Task: estimate the r2SCAN result for a P dopant on a S site (P_S) (next to 3 Hf) in trigonal HfPt2S2Se4 (P3m1) (1 out of 8) (remark: doubtful: it includes the strain energy of another functional's geometry).
Answer: substitution energy 2.55 eV

Task: estimate the GW (G0W0 from r²SCAN) result for cubic La3YO6 (Ia-3).
Answer: computed least direct gap 5.30 eV, quasiparticle weight at valence top 0.77, quasiparticle weight at conduction bottom 0.83, computed band gap with spin-orbit coupling 5.04 eV and computed least direct gap with spin-orbit coupling 5.22 eV

Q: What does r2SCAN give for orthorhombic CsMoO2(PO4) (Fddd)?
A: The energy above hull is 0.0 meV/atom, the cohesive energy is 5.30 eV/atom and the density is 4.16 g/cm³.

Q: What does PBEsol give for monoclinic Mg6SeSTe4 (C2/m)?
A: The formation energy is -0.97 eV per atom.

Task: estimate the PBEsol result for orthorhombic RuNb2Cr2N5 (Imm2).
Answer: formation energy -0.60 eV per atom

Q: What does r2SCAN give for tetragonal CaCu4Al2 (I4/mmm)?
A: The permittivity at 633 nm (ε1) is -10 and the permittivity at 633 nm (ε2) is 14.

Q: What does r²SCAN shifted to the HSE06 gap give for rhombohedral FrReF6 (R-3m)?
A: The refractive index at 589 nm (across c) is 1.45 and the refractive index at 589 nm (along c) is 1.48.

Task: estimate the r²SCAN+U result for Sr2YNi2AlO7 (Ima2).
Answer: distance to the next valence band of its spin 0.00 eV

Q: What does r²SCAN with spin–orbit coupling give for tetragonal Ta3Mo2Fe (P4/mmm)?
A: The orbital moments (spins along c, Fe) is 0.081 μB and the orbital moments (spins along a, Fe) is 0.073 μB.

Q: What does r2SCAN give for Sc2ZrGaN (P4/mmm)?
A: The electrons per atom (filled shells, Ga 4p) is 2.7, the band centre from the Fermi level (filled shells, Ga 4p) is -2.35 eV, the electrons per atom (filled shells, N 2p) is 4.2 and the band centre from the Fermi level (filled shells, N 2p) is -4.94 eV.

Q: What does r²SCAN with HSE06 band edges give for a F dopant on a Se site (F_Se) in orthorhombic Nb2Pd3Se8 (Pbam) (Wyckoff site 4h, x = 0.07, y = 0.38, z = 0.5)?
A: The transition level above valence band (+1/0) is 0.67 eV, the transition level below conduction band (+1/0) is 0.34 eV, the transition level above valence band (0/-1) is 0.99 eV and the transition level below conduction band (0/-1) is 0.01 eV.

Q: What does SevenNet-l3i5 (machine-learned potential) give for tetragonal Ru2PtAl3 (P4/mmm)?
A: The lowest optical phonon at the zone centre (negative if imaginary) is 66.39 cm⁻¹.

Task: estimate the r2SCAN result for rhombohedral CsReCl6 (R-3m) (at a pressure of 3 GPa).
Answer: net magnetic moment 0.25 μB per atom

Task: estimate the r2SCAN result for a neutral Zr vacancy in α-Zr (P63/mmc) (Zr-rich).
Answer: unrelaxed formation energy 2.37 eV and change of net moment 0.0 μB

Q: What does PBEsol+DMFT at 600 K with a fixed double counting give for zinc-blende VN (F-43m) (double counting: fixed, bands: pbesol, kelvin: 600)?
A: The magnetic ions' share of the states at the poorer edge of the gap by DMFT, taken as 0 if there is no gap or a wide band sets it is 0.00 %.

Q: What does HSE06 give for electrons in rhombohedral KSmTe2 (R-3m)?
A: The highest power factor over relaxation time (300 K) is 13 ×10¹⁰ W/(m K² s), the highest power factor over relaxation time (600 K) is 36 ×10¹⁰ W/(m K² s) and the highest power factor over relaxation time (900 K) is 63 ×10¹⁰ W/(m K² s).

Task: estimate the r2SCAN result for the 119Sn Mössbauer spectrum of orthorhombic Y2ScRhPd2Sn3 (Amm2).
Answer: mean isomer shift against CaSnO3 or SnO2 1.66 mm/s

Task: estimate the r2SCAN result for orthorhombic Ag2AlF5 (Cmcm).
Answer: gap slope with pressure 10.2 meV/GPa, computed gap slope with log volume -0.62 eV, computed least direct gap slope with log volume -0.40 eV and hydrostatic bulk modulus 61.1 GPa

Task: estimate the r²SCAN+rVV10 result for the lead fluoride (111)/gold(001) interface (remark: this method failed a lab check: a work of adhesion's change between two substrates).
Answer: work of separation 0.60 J/m², work of adhesion (at most twice the metal's surface energy) 0.60 J/m² and contact angle 125 degrees

Task: estimate the PET-OMat-S (machine-learned potential) result for cubic Pt2CuAs (Fm-3m) (remark: without LO-TO splitting).
Answer: highest zone-center phonon frequency 168 cm⁻¹

Task: estimate the HSE06 result for a B dopant on a Be site next to a vacancy on the O sublattice (B_Be–V_O) in wurtzite BeO (P63mc) (remark: B_Be–v_O can rearrange into a lower defect).
Answer: net spin moment (charge +3) 0 μB, net spin moment (charge +1) 0 μB and net spin moment (charge -1) 0 μB

Task: estimate the an optimally tuned hybrid (PBE-based) result for rhombohedral Zn4SeS3 (R3m).
Answer: tuned share of exact exchange at short range 35.4 % and spread of the Wannier function that it's tuned on 3.12 Å²

Q: What does r²SCAN+U give for monoclinic AgCuF3 (C2/c)?
A: The mean Bader charge (Ag) is 0.80 e, the mean Bader charge (Cu) is 1.44 e and the mean Bader charge (F) is -0.75 e.

Q: What does r2SCAN give for tetragonal La2Ir3GaAl4 (P-4m2)?
A: The interband ε2 (3 eV) is 13 and the interband ε2 (5 eV) is 7.6.

Q: What does the study of a defect (r²SCAN+rVV10, against HSE06's band edges) give for interstitial H in N2S3O2 (C2/c)?
A: The defect's formation energy in mid-gap, under the growth that favours it is 1.22 eV.

Task: estimate the r2SCAN result for monoclinic MnFe3Pd5 (C2).
Answer: volume 14.1 Å³ per atom

Q: What does r2SCAN give for TiMn3Ga2C2 (P3m1)?
A: The volume is 11.8 Å³ per atom.

Task: estimate the SG4 result for monoclinic ScAl (P21/m).
Answer: volume 19.8 Å³ per atom

Q: What does an estimate of Ce³⁺'s light (r²SCAN+U ΔSCF and a learned potential's force constants) give for monoclinic Gd4O4(BO3)Cl (P21/c)?
A: The estimated Stokes shift of Ce³⁺ is 0.31 eV and the estimated width of each of Ce³⁺'s two emission bands at 300 K is 237 meV.

Q: What does r2SCAN give for cubic YbNi4Au (F-43m)?
A: The absorption of a small sphere in water (400 to 700 nm) is 19 μm²/μm³ and the absorption of a small sphere in water (700 to 1350 nm) is 3.8 μm²/μm³.

Task: estimate the HSE06 result for monoclinic SnBr4·5H2O (C2/c).
Answer: computed least direct gap 3.56 eV, computed band gap with spin-orbit coupling 3.49 eV and computed least direct gap with spin-orbit coupling 3.49 eV

Q: What does r2SCAN give for amorphous iron-aluminum-silicon-boron (60 at.% Fe, 19 at.% Al, 7 at.% Si and 14 at.% B) (remark: a learned potential made the glass)?
A: The harmonic heat capacity (500 K) is 0.557 J/(g K) and the harmonic heat capacity (600 K) is 0.567 J/(g K).